Simulation summary

| crystal | symmetry | system | method | result | observed |
|---|---|---|---|---|---|
| HfZr2TiO8 | C222 | (010)-plane biaxial strain: +3%, cell clamped out of plane | G0W0+BSE | ground-state direct-exciton binding energy 0.622 eV; optical gap (lowest bright exciton) 3.955 eV; n_BSE(589 nm) 2.200 | - |
| GeTiO3 | P21/m | - | HSE06+BSE | ground-state direct-exciton binding energy 0.485 eV; optical gap (lowest bright exciton) 2.928 eV; n_BSE(589 nm) 2.439 | - |
| CaSnO2 | Pmmn | - | HSE06+BSE | ground-state direct-exciton binding energy 0.331 eV; optical gap (lowest bright exciton) 0.940 eV; E_onset (α = 10 μm⁻¹) 0.819 eV | - |
| scheelite-type BaWO4 | I41/a | initially C2/c | HSE06+BSE | ground-state direct-exciton binding energy 2.305 eV; optical gap (lowest bright exciton) 4.319 eV; n_BSE(589 nm) 1.894 | refractive index = 1.84 |